* FeRu3Sc4 (I4/mmm): r2SCAN+SOC orbital contribution to the Fe magnetic moment with spins oriented along the a axis 0.056 μB
* LaO4V (001) surface (I4_1/a): DFT (r2SCAN) E_vac − E_VBM 7.06 eV
* AgAu2O4 (I41/a), at 300 K: DFT (r2SCAN) wavenumber below which modes carry 50% of the heat in a polycrystal with 100 nm grains 77 cm-1, wavenumber below which modes carry 90% of the heat in a polycrystal with 100 nm grains 180 cm-1
* AlC3Ti2V2 MAX phase: DFT (r2SCAN) heat of formation -0.79 eV/atom
* CrO9Sb2Sr3 (P-3m1): r2SCAN+U elastic constant C11 283 GPa, elastic constant C12 94.0 GPa, elastic constant C13 102 GPa, elastic constant C33 277 GPa, elastic constant C44 101 GPa, elastic constant C14 -8.9 GPa
* white P (P-1): r2SCAN+rVV10 bulk elastic modulus 10 GPa; vs experiment: P (A17 orthorhombic, Cmce): bulk modulus 29.8 GPa (300 K, high-pressure powder XRD in diamond anvil cell)
* FeLa3O6S3W (P6_3/m): hybrid DFT (HSE06) calculated smallest direct gap 2.08 eV, calculated fundamental gap including spin–orbit effects 2.02 eV
* Cu2O5V (P-1): hybrid DFT (HSE06) maximum on-site magnetic moment 1.07 μB, magnetisation μ0M 0.00 T, energy advantage of parallel spin alignment over the best alternative arrangement -18 meV per magnetic atom